Calculated properties

Task: estimate the r²SCAN result for Ca2Au3Sb [No. 25].
Answer: volume 23.3 Å³/atom

Task: estimate the r²SCAN result for CaCu5-type SrPt5.
Answer: volume 18.7 Å³/atom
When it is measured, the volume is 18.35 Å³/atom (diffraction).

Task: estimate the PBEsol result for half-Heusler TiPtGe [F-43m].
Answer: volume 17.3 Å³/atom

Task: estimate the r²SCAN+U result for LiV4O8 [C2/m].
Answer: volume 10.8 Å³/atom

Task: estimate the r²SCAN+rVV10 result for barium orthotitanate [No. 139].
Answer: volume 15.1 Å³/atom
Measurements on Ba2TiO4 (P21/c) find a volume of 17.65 Å³/atom (diffraction).

Q: What does r²SCAN+U give for MgGeO2 [C2/c]?
A: The volume is 13.0 Å³/atom.

Q: What does r²SCAN+U give for Cs2NaMnF6 [No. 139]?
A: The volume is 16.6 Å³/atom.

Task: estimate the PBEsol result for Sm3Hg5 [No. 63].
Answer: volume 24.6 Å³/atom